Calculated properties

compound  symmetry  case  experiment  theory  remark  result
As1 O8 Sc2 V1  I-4m2, #119  -  -  r²SCAN  -  abs(CQ) for As 22.4 MHz; highest-frequency As NQR line 11.2 MHz
Al2 Ba2 Ca1 P4  C2/m, #12  V_Al  -  r2SCAN+rVV10 with HSE06 band edges  -  ZPL (e⁻ capture at q = +1) 0.63 eV; relaxation energy for electron capture in charge state +1 1.37 eV
Au15 Ca2 Sb2  R-3m, #166  -  -  r²SCAN  -  unscreened plasma frequency 4.06 eV; root-mean-square Fermi velocity 6.78 ×10⁵ m/s; figure of merit ρ0λ 21.5 ×10⁻¹⁶ Ω m²; ωp,min 3.44 eV; maximum plasma energy ħω_p 5.07 eV; product of bulk resistivity and mean free path (ρ0λ) along the optimal axis 14.7 ×10⁻¹⁶ Ω m²
Al3 In2 P4 Sb1  R3m, #160  -  -  PET-OMat-S (machine-learned potential)  -  cell volume per atom 25 Å^3/atom
Ag1 Cu1 In4  I4/mcm, #140  -  -  r²SCAN  -  mean Bader charge on copper atoms -0.32 e; mean Bader charge on silver atoms -0.37 e; mean Bader charge on indium atoms 0.17 e
Cs1 F4  P21/c, #14  -  -  r²SCAN  -  5p orbital population per Cs atom (occupied states) 6.0; occupied Cs 5p band center relative to the valence band maximum -4.09 eV; 2p orbital population per F atom (occupied states) 5.2; occupied F 2p band center relative to the valence band maximum -1.98 eV
hexagonal YSi2  -  nickel dissolved at low concentration  -  r²SCAN  it replaces Si; with a chemical potential of 0.0 eV for the replaced atom  solution energy referenced to the solute's elemental chemical potential -2.34 eV
B2 ScAl  Pm-3m, #221  -  -  r²SCAN  -  D_calc 3.12 g/cc; ΔE vs. competing phases 6 meV atom⁻¹; cohesive energy (E_coh) 4.28 eV/atom; DOS at the Fermi level 0.36 per eV per atom
F4 Zr1  P21/c, #14  -  -  r²SCAN  -  vibrational contribution to the free energy at 50 K 57 meV atom⁻¹; vibrational contribution to the free energy at 100 K 55 meV atom⁻¹; vibrational contribution to the free energy at 200 K 46 meV atom⁻¹; vibrational contribution to the free energy at 298 K 29 meV atom⁻¹; vibrational contribution to the free energy at 600 K -63 meV atom⁻¹; vibrational contribution to the free energy at 1000 K -241 meV atom⁻¹
C12H16Br2CuN4O4  P21/c  -  -  r2SCAN+rVV10  -  local magnetic moment on Cu 0.69 μB
Al2 In3 N5  R-3m, #166  -  Al0.40In0.60N (alloy, P63mc): optical gap 2.3 eV (film, 298 K, apparent gap, high residual carrier concentration, optical transmittance)  HSE06  -  calculated E_gap 2.5 eV
orthorhombic Sr2Ge(001)/TiSi2-type RuAl2(101) junction  -  -  -  r2SCAN+rVV10 with HSE06 band edges  -  ΔEv (Sr2Ge relative to RuAl2) -0.71 eV; ΔEc (Sr2Ge relative to RuAl2) -0.52 eV
Zr2Bi  C2/m  -  -  r²SCAN  -  DOS at the Fermi level (SOC included) 0.45 per eV per atom
α-Ca2SiO4  P-3m1, #164  -  Ca2SiO4 (P21/c): bulk modulus 103 GPa (powder)  r²SCAN  -  bulk modulus K 92 GPa
In1 S3 Sc1  P21/m, #11  -  -  r2SCAN and r2SCAN+rVV10  -  electronic dielectric constant 5.96; ionic contribution to the dielectric constant 9.21; refr. index 2.44; birefringence magnitude 0.180; reflectance R (hν < Eg) 0.175; optical polarizability 18.2 Å³ per formula unit
Cd1 O2 Zn1  Pna21, #33  Li_Zn  -  HSE06  -  (+1/-1) thermodynamic transition level above the valence band edge 0.28 eV; (+1/-1) thermodynamic transition level below the conduction band edge 1.33 eV
Bi2 Te1 Zr3  Cmcm, #63  -  -  r²SCAN  -  mean Bader charge on zirconium atoms 1.14 e; mean Bader charge on bismuth atoms -1.03 e; mean Bader charge on tellurium atoms -1.37 e
a-Si26.2Ca10.7O63.1  -  -  -  r2SCAN+rVV10  a learned potential made the glass  material density 2.58 g/cc
Al1 Ba2 Ga1 Te5  Cmc21, #36  -  -  r2SCAN+rVV10  -  5s orbital population per Te atom (occupied states) 1.8; occupied Te 5s band center relative to the valence band maximum -10.54 eV; 5p orbital population per Te atom (occupied states) 4.8; occupied Te 5p band center relative to the valence band maximum -1.93 eV
Co2 Ru1 Si5 Ti1  P3m1, #156  -  -  WC  doubtful: it includes the strain energy of another functional's geometry  formation energy from the elements -0.5 eV/atom
V2CoIr  P4/mmm  193Ir Mössbauer spectrum  -  r²SCAN  -  Ir IS vs. Ir metal 2.03 mm/s
Al1 In7  P-6m2, #187  -  -  WC  doubtful: it includes the strain energy of another functional's geometry  formation energy from the elements 0.1 eV/atom
MgAu7Ga2Bi2  C2/m  -  -  r²SCAN  -  ε2 at 0.5 eV excluding the intraband (Drude) term 138; ε2 at 0.75 eV excluding the intraband (Drude) term 91; ε2 at 1 eV excluding the intraband (Drude) term 55; ε2 at 1.25 eV excluding the intraband (Drude) term 44; ε2 at 1.5 eV excluding the intraband (Drude) term 30; ε2 at 2 eV excluding the intraband (Drude) term 16
Fd-3m Ge(111) on Fd-3m Si(111)  -  -  -  r2SCAN+rVV10  -  shortest nearest-neighbour distance across the interface 2.39 Å
Ga2Si2O7  P21/c  (010) surface, ending in 2 O over Ga, from the bulk band edges  -  r²SCAN  -  surface electron affinity (EA) 3.8 eV
Ag8Sb5As3S16  P1  -  -  r²SCAN  -  Pugh ratio (K/G) 2.18; longitudinal sound velocity 3.58 km/s; vt 1.91 km/s; Debye-averaged speed of sound 2.13 km/s; Debye temperature θD 227 K; κ_min 0.52 W/mK
monazite-type LaVO4  -  600 K  -  r²SCAN  -  lattice thermal conductivity κL of an individual 100 nm crystallite along the a axis 1.6 W/mK; lattice contribution to the thermal conductivity along b within one grain of size 100 nm 1.3 W/mK; intragrain lattice thermal conductivity along c for a grain size of 100 nm 1.4 W/mK
Ba1 Pt4 Sr1  F-43m, #216  -  -  r²SCAN  -  Re εr at 633 nm wavelength -5.2; imaginary part of the dielectric constant at a wavelength of 633 nm 31
Cs3 La2 Np1 S6  C2/m, #12  -  -  r2SCAN+rVV10  -  net magnetic moment μ 0.0 μB per atom
CaSiO3-walstromite  -  Er_Ca, atomic position 2i: 0.24, 0.26, 0.0  -  r2SCAN with HSE06 band edges  further charges may be stable; 4f levels left out  (+1/-1) thermodynamic transition level above the valence band edge 5.96 eV; (+1/-1) thermodynamic transition level below the conduction band edge 0.63 eV
Cu1 S4 V2  P3m1, #156  -  -  r2SCAN+rVV10  -  cell volume per atom 16 Å^3/atom
a-Ta14.2Al8.4Si6.5Ti3.2O67.6  -  -  -  a learned potential  -  mass density ρm 4.703 g/cc; atomic number density 67.093 atoms/nm³; mean cation co-ordination number 4.729